Computed values

Q: What does HSE06 hybrid DFT give for YZnInTe3 (P2_1/m, #11)?
A: The calculated smallest direct gap is 1.20 eV, the calculated fundamental gap including spin–orbit effects is 1.03 eV and the calculated min. direct gap (incl. SOC) is 1.11 eV.

Q: What does HSE06 hybrid DFT give for Tl2HgCl4 (Pbam)?
A: The calculated smallest direct gap is 3.36 eV, the calculated fundamental gap including spin–orbit effects is 3.34 eV and the calculated min. direct gap (incl. SOC) is 3.34 eV.

Task: estimate the HSE06 hybrid DFT result for Bi2ZnFeO6 (R3, #146).
Answer: calculated smallest direct gap 1.18 eV and calculated fundamental gap including spin–orbit effects 0.98 eV

Q: What does HSE06 hybrid DFT give for Zn2CrSbO6 (P2_1/m, #11)?
A: The calculated smallest direct gap is 3.28 eV and the calculated fundamental gap including spin–orbit effects is 3.18 eV.

Q: What does r2SCAN meta-GGA give for Na2WTe4O12 (C2/c)?
A: The calculated smallest direct gap is 3.44 eV and the calculated fundamental gap including spin–orbit effects is 3.33 eV.

Task: estimate the HSE06 hybrid DFT result for Rb3La2PmSe6 (C2/m, #12) (remark: 4f levels left out).
Answer: calculated smallest direct gap 3.17 eV

Q: What does HSE06 hybrid DFT give for BaZn(CN2)2 (Pbca)?
A: The calculated smallest direct gap is 5.10 eV and the calculated fundamental gap including spin–orbit effects is 4.98 eV.

Q: What does r2SCAN+rVV10 give for Rb8As2Te (Immm)?
A: The calculated smallest direct gap is 0.70 eV and the calculated fundamental gap including spin–orbit effects is 0.59 eV.

Q: What does HSE06 hybrid DFT give for Rb3(SeO4)2 (C2, #5)?
A: The calculated smallest direct gap is 2.12 eV.

Q: What does HSE06 hybrid DFT give for C7H11ClN2OS (C2, #5)?
A: The calculated smallest direct gap is 5.06 eV and the calculated fundamental gap including spin–orbit effects is 5.01 eV.

Task: estimate the HSE06 hybrid DFT result for Na(H2SeO3)(HSeO3) (Pc).
Answer: calculated smallest direct gap 5.37 eV and calculated fundamental gap including spin–orbit effects 5.30 eV
Experiment gives Na(H2SeO3)(HSeO3) (α, P21/c) an optical gap of 4.95 eV (single crystal, 293 K, optical absorption edge).

Task: estimate the HSE06 hybrid DFT result for wurtzite gallium monophosphide (P6_3mc, #186).
Answer: calculated smallest direct gap 2.17 eV and calculated fundamental gap including spin–orbit effects 2.14 eV
When GaP (P63mc) is measured, the band gap is 2.19 eV (nanostructure, film, 10 K, photoluminescence excitation).